Simulation summary

With r²SCAN, we obtain for monoclinic LiLa2PtO6 in P2_1/c a calculated band gap of 0.0 eV.
With HSE06+D3, we obtain for triclinic Ca4TiN4 in P-1 a calculated band gap of 2.6 eV.
Calculations on orthorhombic NiTeSe in Pmn2_1 with HSE06 yield a calculated band gap of 0.8 eV.
With HSE06, we obtain for orthorhombic Pr3IrO7 in Cmcm (remark: 4f levels left out) a calculated band gap of 1.4 eV. Experimentally, Pr3IrO7 (Cmcm) has an optical gap of 0.5 eV (roughly, at room temperature, from the optical conductivity, on a single crystal).